Crystal & Space group & Method & Remark & Result & experimental value \\
\hline
TlMn$_2$ScSe$_4$ & P$\bar{3}$m1, trigonal & r2SCAN & - & maximum magnetic moment on an individual atom 4.23 μ_B; saturation magnetization 0.00 T; energetic preference for ferromagnetism over the lowest-lying alternative ordering -98 meV per magnetic atom & - \\
FeO(OH) & Pna2$_1$, orthorhombic & r2SCAN & - & maximum magnetic moment on an individual atom 3.77 μ_B; saturation magnetization 0.00 T; energetic preference for ferromagnetism over the lowest-lying alternative ordering -278 meV per magnetic atom & FeO(OH) (Pnma): ordered moment 4.45 μB (powder, for Fe, neutron diffraction); FeO(OH) (goethite, Pnma): saturation magnetisation 0.0025 T (weak moment from uncompensated spins at vacancies) \\
trigonal FeGa$_2$S$_4$ & - & r²SCAN+rVV10 & - & maximum magnetic moment on an individual atom 3.43 μ_B; saturation magnetization 0.00 T; energetic preference for ferromagnetism over the lowest-lying alternative ordering -11 meV per magnetic atom & - \\
UZr$_3$N$_4$ & R$\bar{3}$m, rhombohedral & r2SCAN & the magnetic order is undecided & maximum magnetic moment on an individual atom 1.57 μ_B; saturation magnetization 0.23 T; magnitude of the spin polarisation of the Fermi-level density of states 13 %; energetic preference for ferromagnetism over the lowest-lying alternative ordering 1 meV per magnetic atom & - \\
Fe2O3 & P-31c & r2SCAN & the magnetic order is undecided & maximum magnetic moment on an individual atom 3.89 μ_B; saturation magnetization 1.11 T; energetic preference for ferromagnetism over the lowest-lying alternative ordering -246 meV per magnetic atom & Fe2O3 (maghemite (γ)): saturation magnetisation 0.54 T (298 K); Fe2O3 (α, corundum, R-3c): ordered moment 5 μB (for Fe) \\
Rb$_4$Cr$_3$Cl$_{10}$ & P$\bar{1}$, triclinic & r²SCAN+U+rVV10 & - & maximum magnetic moment on an individual atom 3.43 μ_B; saturation magnetization 0.00 T; energetic preference for ferromagnetism over the lowest-lying alternative ordering -3 meV per magnetic atom & - \\
MnNiSi & P4/nmm & r²SCAN+rVV10 & - & maximum magnetic moment on an individual atom 3.03 μ_B; saturation magnetization 0.97 T; magnitude of the spin polarisation of the Fermi-level density of states 43 %; energetic preference for ferromagnetism over the lowest-lying alternative ordering 115 meV per magnetic atom & MnNiSi (Pnma): net moment 0.873 μB/atom \\
ScTiCu$_4$ & F$\bar{4}$3m, cubic & r2SCAN & - & maximum magnetic moment on an individual atom 1.24 μ_B; saturation magnetization 0.00 T; magnitude of the spin polarisation of the Fermi-level density of states 0.0 %; energetic preference for ferromagnetism over the lowest-lying alternative ordering -29.4 meV per magnetic atom & - \\
Ti$_3$Pt$_3$CuSb$_2$ & P3m1, trigonal & r2SCAN & the magnetic order is undecided & maximum magnetic moment on an individual atom 0.56 μ_B; saturation magnetization 0.06 T; magnitude of the spin polarisation of the Fermi-level density of states 39 %; energetic preference for ferromagnetism over the lowest-lying alternative ordering 0.0 meV per magnetic atom & - \\
UGeTe & I4/mmm, tetragonal & r²SCAN+rVV10 & - & maximum magnetic moment on an individual atom 2.21 μ_B; saturation magnetization 0.00 T; magnitude of the spin polarisation of the Fermi-level density of states 0.0 %; energetic preference for ferromagnetism over the lowest-lying alternative ordering -8 meV per magnetic atom & ordered moment 1.5 μB (UGeTe type, for U) \\
YVI$_6$ & R3, rhombohedral & r²SCAN+rVV10 & - & maximum magnetic moment on an individual atom 1.97 μ_B; saturation magnetization 0.08 T & - \\
MnHf2Cl6 & P-3m1 & r²SCAN+U & - & maximum magnetic moment on an individual atom 4.43 μ_B; saturation magnetization 0.00 T; energetic preference for ferromagnetism over the lowest-lying alternative ordering -14 meV per magnetic atom & - \\
BeCr$_3$O$_6$ & Pmn2$_1$, orthorhombic & HSE06 & - & maximum magnetic moment on an individual atom 2.42 μ_B; saturation magnetization 1.01 T; energetic preference for ferromagnetism over the lowest-lying alternative ordering 12 meV per magnetic atom & - \\
Ba2BiCoO6 & I4/mmm & HSE06 & - & maximum magnetic moment on an individual atom 2.96 μ_B; saturation magnetization 0.00 T; energetic preference for ferromagnetism over the lowest-lying alternative ordering -88 meV per magnetic atom & - \\
Th$_2$SiN$_2$ & I4/mmm, tetragonal & r2SCAN & the magnetic order is undecided & maximum magnetic moment on an individual atom 0.54 μ_B; saturation magnetization 0.00 T; magnitude of the spin polarisation of the Fermi-level density of states 0.0 %; energetic preference for ferromagnetism over the lowest-lying alternative ordering -2 meV per magnetic atom & - \\
ThCr2Si2-type PuCo$_2$Si$_2$ & - & r2SCAN & - & maximum magnetic moment on an individual atom 4.70 μ_B; saturation magnetization 0.00 T; magnitude of the spin polarisation of the Fermi-level density of states 0.0 %; energetic preference for ferromagnetism over the lowest-lying alternative ordering -78 meV per magnetic atom & - \\